With r²SCAN, we obtain for the Y-Cu-Ga-Al compound Y₂Cu₄Ga₃Al [P-4m2] a unscreened plasma energy of free electrons of 5.94 eV, a least unscreened plasma energy over polarisations of 5.86 eV, a lowest plasmon of 14.13 eV, a plasmonic quality −ε1/ε2 at 633 nm of 1.1, a sunlight absorbed by an opaque piece of 35 % and a daylight through a 10 nm film of 47 %.
Calculations on CdNbPt2 [P4/mmm] with optB86b-vdW yield a theoretical band gap of 0.00 eV.
Calculations on CaCuAl [Pnma] with r²SCAN yield a resistivity times mean free path along worst axis of 29.2 ×10⁻¹⁶ Ω m².
Calculations on Ti6AlC4 [Cmcm] with r²SCAN yield a volume of 12.1 Å³/atom.
Calculations on BiAl2BO6 [C2] with SevenNet-0 (machine-learned potential) yield a bulk modulus of 82 GPa.
Calculations on sodium lithium thallium bromide (Na₂LiTlBr₄) [Cmcm] with HSE yield a theoretical least direct gap of 5.02 eV, a theoretical band gap with spin-orbit coupling of 4.55 eV and a theoretical least direct gap with spin-orbit coupling of 4.67 eV.
Calculations on the Ba-Cu-Ga compound Ba₂Cu₂Ga [Immm] with GGA-PBEsol yield a formation energy of -0.14 eV/atom.
With r²SCAN+U, we obtain for copper cobalt oxide (Cu₂CoO₄) [Fd-3m] a log moment slope with log volume of 0.39 and a hydrostatic bulk modulus of 186 GPa.
Calculations on lanthanum cobaltite [P-1] with r²SCAN+U yield a formation energy of -2.55 eV/atom. Experiment gives LaCoO3 (R-3c) a formation enthalpy of -1232 kJ/mol (powder, 298.15 K, acid solution calorimetry).
Calculations on thallium calcium oxide (Tl₂Ca₃O₆) [Pbam] with r²SCAN shifted to the HSE06 gap yield a refractive index at 589 nm (along a) of 2.31, a refractive index at 589 nm (along b) of 2.40 and a refractive index at 589 nm (along c) of 2.28.
Calculations on yttrium titanium platinum silicide (Y₂TiPt₃Si₄) [P-4m2] with r²SCAN yield a colour CIELAB (L*) of 76, a colour CIELAB (a*) of 1, a colour CIELAB (b*) of 4 and a colour CIELAB (C*) of 4.
Calculations on C₈H₆FNO [P2₁] with r²SCAN+rVV10 yield a mean Bader charge (C) of 0.29 e, a mean Bader charge (H) of 0.16 e, a mean Bader charge (O) of -1.27 e, a mean Bader charge (N) of -1.35 e and a mean Bader charge (F) of -0.70 e.
Calculations on LaY2Zn4Si4 [Immm] with r²SCAN yield a states at the Fermi level per eV per atom of its element (La 5d) of 0.58, a states at the Fermi level per eV per atom of its element (La 4f) of 0.056, a states at the Fermi level per eV per atom of its element (Y 4d) of 0.58, a states at the Fermi level per eV per atom of its element (Zn 3d) of 0.013 and a states at the Fermi level per eV per atom of its element (Si 3p) of 0.16.
Calculations on the Ti-Nb-Rh compound TiNbRh₂ [P4/mmm] with r²SCAN (remark: metallic, and in good metals electrons carry most of the heat) yield a bulk over shear modulus of 2.58, a longitudinal sound speed of 5.96 km/s, a transverse sound speed of 3.01 km/s, a mean sound speed of 3.38 km/s, a Debye temperature of 406 K and a minimum lattice thermal conductivity of 1.1 W/(m K).
Calculations on the Mg-Cu-Al compound MgCuAl [Cmcm] with r²SCAN yield a colour CIELAB (L*) of 86, a colour CIELAB (a*) of 1, a colour CIELAB (b*) of -3 and a colour CIELAB (C*) of 3.
With HSE06 + SOC, we obtain for Al0.125Ga0.875P0.6875Sb0.3125/GaAs on GaAs(001) a hole barrier from the first layer into the second of 0.118 eV, a theoretical first layer's gap of 1.480 eV and a theoretical second layer's gap of 1.304 eV.
Calculations on the Y-Ni-Rh-Ga compound Y₂NiRh₃Ga₄ [P-4m2] with r²SCAN yield a colour CIELAB (L*) of 79, a colour CIELAB (a*) of 1, a colour CIELAB (b*) of 0.00 and a colour CIELAB (C*) of 1.
Calculations on Na₂CdGeF₈ [Cmmm] with r²SCAN yield an energy above hull of 65 meV/atom, a cohesive energy of 3.94 eV/atom and a density of 3.89 g/cm³.
With r²SCAN, we obtain for the (122) surface of Cu5Au4Al [P-1] a surface energy of 1.15 J/m2.
Calculations on Cs2KTbCl6 [Fm-3m] with r²SCAN+rVV10 yield a volume of 34.1 Å³/atom.
Calculations on a Eu atom occupying a La lattice site (Eu_{La}) in barium lanthanum zinc oxide (BaLa₂ZnO₅) [I4/mcm] with r²SCAN with HSE06 band edges yield an emission width at 300 K (hole capture at charge -1) of 0.53 eV.
Calculations on the Hf-Fe-Pd compound HfFe₄Pd [F-43m] with PBEsol+DMFT yield a largest lasting moment of a d shell in the paramagnet of 1.567 μB, a largest instantaneous moment of a d shell of 2.265 μB and a mass enhancement of the quasiparticles of 3.603.
With r²SCAN, we obtain for cobalt boride (Co₃B₂) [Imma] a theoretical band gap of 0.00 eV.
With r²SCAN, we obtain for a neutral O vacancy defect (Vac_{O}) in calcium platinum rhodium oxide (Ca₂PtRhO₆) [P2₁/c] (oxygen chemical potential at its upper limit) a formation energy of 2.70 eV.